Calculated properties

According to GGA-PBE, K$_4$ClF$_3$ (No. 221) has a calculated band gap of 5.32 eV.

According to HSE06, TlAgSb2Te4 (R-3m) has a calculated band gap of 0.57 eV.

According to r²SCAN, WO$_2$I$_2$ (No. 44) has a calculated band gap of 0.26 eV.

At the r²SCAN level, LiRhCl4 (P2/c) shows a calculated band gap of 1.47 eV.

Measurements on bulk InSe (P63/mmc) find a band gap of 1.27 eV (300 K, optical absorption). At the HSE06+D3(BJ)-ATM level, a sheet of beta-InSe (P63/mmc) (3 layers) shows a calculated band gap of 1.57 eV.

At the G0W0 with spin-orbit coupling level, BaCdOS (P63mc) shows a calculated band gap of 3.42 eV.

At the HSE06 level, GeSi3 (P3m1) (+1.6% biaxial strain in the (0001) plane, other dimensions held) shows a calculated band gap of 1.17 eV.

At the PBEsol0 level, Al$_2$PSb (No. 115) (uniaxial [100] strain of -2%) shows a calculated band gap of 1.65 eV.

According to GW (G0W0@r2SCAN), TeSe$_2$ (No. 5) (start: r²SCAN) has a calculated band gap of 0.71 eV.

According to r2SCAN+SOC, WRu$_2$Pt (No. 225) has a calculated band gap of 0.00 eV.

When unstrained SrO (rocksalt, Fm-3m) is measured, the band gap is 6.1 eV (powder, O K-edge XES and XAS). According to GW (G0W0@PBE), rock salt SrO (-3% biaxial (001) strain at constant perpendicular cell length) has a calculated band gap of 4.81 eV.

According to HSE06, HfSiC2 (P-4m2) (+1% biaxial strain in the (001) plane) has a calculated band gap of 0.65 eV.

When Li2ZrO3 (C2/c) is measured, the smallest direct gap is 5.5 eV (powder, UV-vis diffuse reflectance). At the AM05 level, monoclinic Li$_2$ZrO$_3$ shows a calculated band gap of 3.91 eV.

According to HSE06, TlBCl$_4$ (No. 88) has a calculated band gap of 5.31 eV.

According to HSE06, Na$_3$Mg$_2$Cd$_4$P$_5$ (No. 166) has a calculated band gap of 0.84 eV.

In the lab, CaTe (Fm-3m) at ambient pressure shows an optical gap of 4.1 eV. At the WC level, rock-salt CaTe (Fm-3m) (at 2 GPa) shows a calculated band gap of 1.22 eV.

At the HSE06 level, TlInMo$_2$O$_8$ (No. 164) shows a calculated band gap of 5.22 eV.

At the r2SCAN+rVV10 level, KBa$_4$BiP$_2$ (No. 63) shows a calculated band gap of 0.41 eV.

At the HSE06 level, SnAs$_2$S (No. 11) shows a calculated band gap of 0.46 eV.

At the HSE06 level, BaInGaO$_4$ (No. 62) shows a calculated band gap of 3.67 eV.

As measured, Cs2CuSbCl6 (double perovskite, Fm-3m) has an optical gap of 1.5 eV (film, 298 K, direct, UV-Vis Tauc plot). According to r2SCAN+rVV10, Cs$_2$CuSbCl$_6$ (No. 225) has a calculated band gap of 0.83 eV.

At the HSE06 level, CsTaCl$_6$ (No. 149) shows a calculated band gap of 4.20 eV.

According to HSE06, BSF (No. 38) has a calculated band gap of 3.64 eV.

According to HSE06, BeThN$_2$ (No. 36) has a calculated band gap of 2.11 eV.